First-principles data

Crystal	Space group	Method	Estimated Ce³⁺ 5d→4f emission energy [eV]
CaSc2O4	Pnma	an estimate of Ce³⁺'s light (r2SCAN+U ΔSCF and a learned potential's force constants, scaled to measurement)	2.25
Ba2SrH4Cl2	I4/mmm, tetragonal	an estimate of Ce³⁺'s light (PBEsol ΔSCF and a learned potential's force constants, scaled to measurement)	1.57
LiGd2SiB3O10	P2_1, monoclinic	an estimate of Ce³⁺'s light (PBEsol ΔSCF and a learned potential's force constants, scaled to measurement)	3.27
vimsite (calcium metaborate dihydrate)	-	an estimate of Ce³⁺'s light (PBEsol ΔSCF and a learned potential's force constants, scaled to measurement)	3.50